formula	space group	observed	method	bulk elastic modulus [GPa]
ZrTa2C3	Immm, #71	-	r2SCAN	302
NbV6Sn6	P6/mmm, #191	-	r2SCAN	112
Co3Cu4	Imm2	-	MEAM (force field)	165
MnCuSb	F-43m, #216	bulk modulus = 58.2 GPa (powder, synchrotron XRD in a diamond anvil cell)	r2SCAN	84
Zr2Fe3Al	P63/mmc, #194	-	r2SCAN	129
Ti4CuAu3	P4mm	-	r2SCAN	154
NaGeTe2	P2/c, #13	-	r²SCAN+rVV10	22
ordered Rb0.5K0.5AlSi	P4mm, #99	-	r2SCAN	22
MgMnTe2	I-42d	-	r2SCAN	39
Ti2TaC3	P-3m1, #164	-	r2SCAN	285
W2RuPt	P4/mmm, #123	-	r2SCAN	329
baddeleyite-type HfO2	-	bulk modulus = 195 GPa (X-ray diffraction under pressure)	PBEsol	203